Computed values

Within PBEsol+DMFT, MoCr4Al in F-43m (+1.5% uniaxial strain along [110]) is found to have an electronic heat capacity coefficient of 10.962 mJ/(mol K²).
Experiment gives Co (hexagonal, P63/mmc) a heat capacity of 24.8 J/(mol K) (293 K). Co in Fm-3m was studied in r2SCAN meta-GGA, where its constant-volume heat capacity (Cv, 50 K) equals 3.2 J/(mol K), its constant-volume heat capacity (Cv, 100 K) equals 12.5 J/(mol K), its constant-volume heat capacity (Cv, 200 K) equals 20.6 J/(mol K), its constant-volume heat capacity (Cv, 298 K) equals 22.8 J/(mol K), its constant-volume heat capacity (Cv, 600 K) equals 24.4 J/(mol K) and its constant-volume heat capacity (Cv, 1000 K) equals 24.7 J/(mol K).
Within r2SCAN meta-GGA, BaCuZnSn$_2$ in I-4m2, tetragonal is found to have a formation energy relative to the convex hull of 60 meV atom⁻¹, an energy of cohesion of 3.19 eV atom⁻¹, a DOS at the Fermi level of 0.33 per eV per atom, an unrenormalized Sommerfeld coefficient γ$_0$ of 3.95 mJ/(mol K²), a density of 6.75 g/cm3 and a formation enthalpy with spin-orbit coupling of -0.402 eV atom⁻¹.
In experiments on LuCoC2 (Amm2), the Sommerfeld coefficient is 5.92 mJ/(mol K²) (from 1.7 to 7.7 K, from the heat capacity, on a single crystal). LuCoC$_2$ in Amm2, orthorhombic was studied in PBEsol+DMFT, where its electronic heat capacity coefficient equals 5.116 mJ/(mol K²).
W$_2$MoCo$_3$ in Pmm2, orthorhombic (under 6 GPa) was studied in PBEsol+DMFT, where its electronic heat capacity coefficient equals 19.488 mJ/(mol K²).
orthorhombic sodium tetrahydroxocuprate(II) (Na2Cu(OH)4) in Pna21 was studied in r2SCAN meta-GGA, where its constant-volume heat capacity (Cv, 50 K) equals 29 J/(mol K), its constant-volume heat capacity (Cv, 100 K) equals 79 J/(mol K), its constant-volume heat capacity (Cv, 200 K) equals 143 J/(mol K), its constant-volume heat capacity (Cv, 298 K) equals 177 J/(mol K), its constant-volume heat capacity (Cv, 600 K) equals 219 J/(mol K) and its constant-volume heat capacity (Cv, 1000 K) equals 236 J/(mol K).
MgAuAl in Pnma, orthorhombic was studied in r2SCAN meta-GGA, where its formation energy relative to the convex hull equals 0.0 meV atom⁻¹, its energy of cohesion equals 3.43 eV atom⁻¹, its DOS at the Fermi level equals 0.32 per eV per atom, its unrenormalized Sommerfeld coefficient γ$_0$ equals 2.28 mJ/(mol K²), its density equals 7.64 g/cm3 and its formation enthalpy with spin-orbit coupling equals -0.553 eV atom⁻¹.
Within r2SCAN meta-GGA, Y2ZrIr2 in Immm is found to have a formation energy relative to the convex hull of 48 meV atom⁻¹, an energy of cohesion of 6.46 eV atom⁻¹, a DOS at the Fermi level of 0.73 per eV per atom, an unrenormalized Sommerfeld coefficient γ$_0$ of 8.55 mJ/(mol K²), a density of 9.77 g/cm3 and a formation enthalpy with spin-orbit coupling of -0.813 eV atom⁻¹.
Sc3Cu2Zn7 in R-3m was studied in r2SCAN meta-GGA, where its formation energy relative to the convex hull equals 24 meV atom⁻¹, its energy of cohesion equals 2.84 eV atom⁻¹, its DOS at the Fermi level equals 0.60 per eV per atom, its unrenormalized Sommerfeld coefficient γ$_0$ equals 16.9 mJ/(mol K²) and its density equals 6.37 g/cm3.
non-crystalline SiBN:H (15 at.% Si, 17 at.% B, 38 at.% N and 30 at.% H, ρ = 1.950 g/cm³) was studied in r2SCAN+rVV10 (remark: a learned potential made the glass), where its lattice vibrational entropy at room temperature equals 1.042 k_B per atom and its zero-point energy (ZPE) equals 173 meV atom⁻¹.
Within r2SCAN meta-GGA, V2Ir3Zn in P4/mmm is found to have a formation energy relative to the convex hull of 13 meV atom⁻¹, an energy of cohesion of 5.87 eV atom⁻¹, a DOS at the Fermi level of 0.52 per eV per atom, an unrenormalized Sommerfeld coefficient γ$_0$ of 7.38 mJ/(mol K²), a density of 14.98 g/cm3 and a formation enthalpy with spin-orbit coupling of -0.502 eV atom⁻¹.
Experiment gives unstrained CoB (Pnma) a Sommerfeld coefficient of 0.66 mJ/(mol K²). CoB in Pnma, orthorhombic ((010)-plane biaxial strain: -3%) was studied in PBEsol+DMFT, where its electronic heat capacity coefficient equals 0.452 mJ/(mol K²).